DFT results

[GGA-PBEsol] InGaP2 in R-3m: resistivity from phonons at 300 K (in the basal plane) = 35.35 μΩ cm, resistivity from phonons at 300 K (along c) = 34.46 μΩ cm, electron-phonon coupling constant λ = 1.359, electrons' mean free path at 300 K = 2.757 nm
[GGA-PBEsol] Nb2AlC MAX phase in P63/mmc: resistivity from phonons at 300 K (in the basal plane) = 12.04 μΩ cm, resistivity from phonons at 300 K (along c) = 56.42 μΩ cm, electron-phonon coupling constant λ = 0.357, electrons' mean free path at 300 K = 8.883 nm; vs experiment: resistivity = 29.4 μΩ cm (ceramic)
[GGA-PBEsol] RuIr in P4/mmm: resistivity from phonons at 300 K (in the basal plane) = 5.962 μΩ cm, resistivity from phonons at 300 K (along c) = 5.956 μΩ cm, electron-phonon coupling constant λ = 0.494, electrons' mean free path at 300 K = 7.223 nm
[GGA-PBEsol] hcp Tc: resistivity from phonons at 300 K (in the basal plane) = 15.52 μΩ cm, resistivity from phonons at 300 K (along c) = 11.14 μΩ cm, electron-phonon coupling constant λ = 0.886, electrons' mean free path at 300 K = 4.183 nm; vs experiment: resistivity = 18.5 μΩ cm (hcp, 298 K), electron–phonon coupling constant = 0.66 (by McMillan's formula)
[r²SCAN] Al2Cu in P-3m1, at the lattice parameters of NiAl2: resistivity from phonons at 300 K (in the basal plane) = 3.396 μΩ cm, resistivity from phonons at 300 K (along c) = 6.459 μΩ cm, electron-phonon coupling constant λ = 0.228, electrons' mean free path at 300 K = 26.86 nm; vs experiment: unstrained Al2Cu (I4/mcm): resistivity = 6 μΩ cm; unstrained Al2Cu (body-centered tetragonal, I4/mcm): resistivity = 8 μΩ cm
[GGA-PBEsol] B2LaRh3 in P6/mmm: resistivity from phonons at 300 K (in the basal plane) = 59.72 μΩ cm, resistivity from phonons at 300 K (along c) = 14.16 μΩ cm, electron-phonon coupling constant λ = 0.751, electrons' mean free path at 300 K = 5.139 nm; vs experiment: electron–phonon coupling constant = 0.43 (hexagonal kagome-layered structure, by McMillan's formula, heat capacity with McMillan formula)
[r²SCAN] ε-H2Zr in I4/mmm, at p = 16 GPa: resistivity from phonons at 300 K (in the basal plane) = 9.839 μΩ cm, resistivity from phonons at 300 K (along c) = 9.670 μΩ cm, electron-phonon coupling constant λ = 0.178, electrons' mean free path at 300 K = 20.78 nm
[GGA-PBEsol] B6La in Pm-3m, ε = +3% along [001], all other strain components zero: resistivity from phonons at 300 K (in the basal plane) = 8.316 μΩ cm, resistivity from phonons at 300 K (along c) = 8.512 μΩ cm, electron-phonon coupling constant λ = 0.243, electrons' mean free path at 300 K = 20.07 nm; vs experiment: unstrained B6La (CaB6-type cubic, Pm-3m): resistivity = 8.9 μΩ cm (300 K, resistivity); unstrained B6La (Pm-3m): electron–phonon coupling constant = 0.33 (by McMillan's formula, from superconducting transition temperature); unstrained B6La (simple cubic, CsCl-type, Pm-3m): resistivity = 15 μΩ cm (293 K)